formula & space group & system & theory & result & expt. \\
\hline
C6H15N3O9 & P21, no. 4 & - & r²SCAN+rVV10 & n(N 2p) per atom summed over filled states 3.2; N 2p-band center vs. VBM (occupied states) -7.23 eV & - \\
PtAsP & P213, no. 198 & temperature: 600, bands: hse06, doping: 21 & Boltzmann transport with scattering in proportion to the density of states (r²SCAN's bands fitted to HSE06's, with spin-orbit coupling) & thermoelectric power for 10²¹ electrons/cm³ at 600 K assuming a relaxation time inversely proportional to the density of states 32 μV K⁻¹; Seebeck coefficient at 600 K and a hole concentration of 10²¹ cm⁻³ with a scattering rate proportional to the density of states 26 μV K⁻¹ & - \\
UPd2Ge2 & I4/mmm, no. 139 & - & DFT-r2SCAN & average net Bader charge per U atom 1.61 e; average net Bader charge per Pd atom -0.54 e; average net Bader charge per Ge atom -0.26 e & - \\
MgTiCl6 & R-3, no. 148 & - & DFT-r2SCAN & mean atomic volume 22.5 Å³ per atom & - \\
TlMgCl3 & Pnma & - & DFT-HSE06 & computed minimum direct band gap 5.30 eV & - \\
CeV2Al20 & Fd-3m & - & DFT-r2SCAN & mean atomic volume 16.3 Å³ per atom & volume 16.77 Å³/atom (298 K, diffraction) \\
K2ThGeTe4 & P2/m, no. 10 & - & r²SCAN+rVV10 & average net Bader charge per K atom 0.79 e; average net Bader charge per Th atom 2.04 e; average net Bader charge per Ge atom 0.57 e; average net Bader charge per Te atom -1.05 e & - \\
SnAs2O7 & P63/m & - & DFT-r2SCAN & conduction-band effective mass 0.44 m0 & - \\